First electron affinity
- tin (Sn): 107 kJ/mol
- thorium (Th): 59 kJ/mol
- cerium (Ce): 58 kJ/mol
- oxygen (O): 141 kJ/mol
- bromine (Br): 325 kJ/mol
- indium (In): 37 kJ/mol